crystal; space group; system; functional; remark; computed smallest direct gap [eV]; experiment
rhombohedral Au1 Bi1 Cl1 N1; R3m; -; r2SCAN+rVV10; -; 0.744; -
rhombohedral Ga1 O3 Sc1; R-3; -; GGA-PBE; -; 4.328; -
monoclinic ordered Sb₂Se₁.₅Te₁.₅; Cm; freestanding sheet, 1L nanosheet; HSE06@PBE; -; 1.286; -
half-Heusler ZrCoSb; F-43m; -; r2SCAN0; -; 3.418; -
cubic Al1 Mg2 O6 Ta1; Fm-3m; -; PBE0@PBE; -; 3.881; -
gallium selenide; -; freestanding sheet, parallel bilayer, Se-on-Ga stacking; LDA (VWN); -; 1.473; -
orthorhombic zinc silicon nitride; -; (010) plane strained biaxially by +1%; GLLB-SC; -; 5.078; -
Al2BAs3; P3m1; -; GW (G0W0 from PBE); -; 1.047; -
wurtzite gallium phosphide(10-10) surface; -; 13.5 Å thick film; revPBE; -; 1.643; GaP (P63mc): band gap = 2.19 eV (nanostructure, film, 10 K, photoluminescence excitation)
wurtzite beryllium sulfide; P6₃mc; -; HSE06@PBE; -; 6.269; -
rhombohedral ordered Ga₀.₅Al₁.₅O₃; R3; ε_[0001] = -3%, uniaxial; WC; -; 4.436; Ga0.5Al1.5O3 (alloy, R-3c): band gap = 7.88 eV (film, XPS energy-loss onset)
trigonal Al3 N1 P2; P3m1; -; LDA; doubtful: the gap is so narrow that the bands may be crossed or inverted; 0.054; -